Compound & Space group & Method & Average volume per atom [Å³/atom] & experiment \\
\hline
WMoNbTaSe₈ & Pm & r2SCAN+D3(BJ) & 21 & - \\
chernovite-(Y) (YAsO₄) & - & vdW-DF3-opt2 & 13 & volume 12.40 Å³/atom (diffraction) \\